Calculated properties

| compound | space group | case | theory | result | experimental value |
|---|---|---|---|---|---|
| CrCoO₄ | #109 | - | r2SCAN+U | Bader partial charge averaged over Co sites 1.64 e; Bader partial charge averaged over Cr sites 2.13 e; Bader partial charge averaged over O sites -0.94 e | - |
| Ta₃LuO₉(101̄) surface | #11 | outermost layer Lu, subsurface 2 O | r2SCAN meta-GGA | Δz of surface Lu (positive away from the slab center) -0.28 Å | - |
| CuLa₂SbS₆(001) surface | #14 | outermost layer a half layer of S, subsurface CuSb and, on the other side, outermost layer a half layer of S, subsurface La₂S₂ | r2SCAN meta-GGA | mean surface excess energy per unit area 0.52 J m-2; isotropic part of the mean tensile surface stress 0.0 N/m | - |
| Pb₂CsF₅ | #139 | - | r2SCAN meta-GGA | average volume per atom 19.4 Å3/atom | - |
| GaCa₂ | #189 | - | r2SCAN meta-GGA | Drude plasma frequency 2.58 eV; vF,rms 3.08 ×10⁵ m/s; electrical resistivity times electron MFP 29.8 ×10⁻¹⁶ Ω m²; minimum plasma energy ħω_p 1.09 eV; maximum Drude plasma frequency 4.19 eV; resistivity scaling figure of merit ρλ for the best axis 13.5 ×10⁻¹⁶ Ω m² | - |
| β-BiI | #12 | - | HSE06 hybrid DFT | calculated band-gap energy 1.25 eV | band gap = 0.09 eV (ARPES) |
| rhombohedral BiAlO3 | R3c | N on O's site | r2SCAN with HSE06 band edges | ZPL (e⁻ capture at q = 0) 2.53 eV; relaxation energy for electron capture in charge state 0 0.84 eV; mean phonon energy of the q → q − 1 electron-capture transition with q = 0 54 meV; Huang–Rhys factor S (lower bound, electron capture, q = 0) 15.5; classical electron capture barrier for charge state 0 0.86 eV; vertical emission energy for radiative electron capture by the 0 state 1.69 eV | - |
| ordered BaCd₂PSb₀.₅As₀.₅ | #107 | lattice parameters set to Ba₂Ca₄P₂SbAs values | r2SCAN meta-GGA | DOS within ~0.2 eV of EF 0.330 states/eV per atom | - |
| Na₂GeN₂ | #139 | -0.75% equibiaxial strain in (100) | DFT (PBEsol) | lowest optical-branch frequency at the BZ center (negative for an imaginary mode) 90.16 cm-1 | - |
| Ga₂NiPr | #65 | - | r2SCAN meta-GGA | modulus of rigidity (G) 53.5 GPa; tensile modulus 135 GPa; transverse contraction ratio 0.26; volumetric mass density 7.34 g/cm^3; bulk modulus under hydrostatic loading 95.5 GPa; universal elastic anisotropy index 0.23 | - |
| Ni₃SrBa | #156 | - | r2SCAN+rVV10 | exfoliation energy 48.1 meV/Å^2; exfoliation energy per atom 140 meV/atom; Fermi-level DOS of the isolated layer 0.76 per eV per atom; ΔV_vac across the monolayer 0.35 eV; net moment μ_net of the free-standing layer 1.16 μB per formula unit | - |
| Co-åkermanite (CoCa₂Si₂O₇) | - | (110)-oriented surface, outermost layer a half layer of Co, subsurface 2 O | r2SCAN+U | E_surf 1.16 J m-2 | - |
| BiGa₂Hf₅ | #140 | - | r2SCAN meta-GGA | ρλ product along the least favorable axis 23.3 ×10⁻¹⁶ Ω m² | - |
| CsCa(N₃)₃·H₂O | #2 | - | r2SCAN meta-GGA | energy separation between the two highest valence bands 0.03 eV | - |
| W₃V₃B₈ | #25 | - | r2SCAN meta-GGA | bulk modulus under hydrostatic loading 319 GPa | - |
| ordered MgSnAs₀.₅P₁.₅ | #5 | - | r2SCAN meta-GGA | refractive index for light polarized along the c axis 2.870; nb 2.874; refractive index for light polarized at θ = 64° from z and φ = 0° from x 2.976 | - |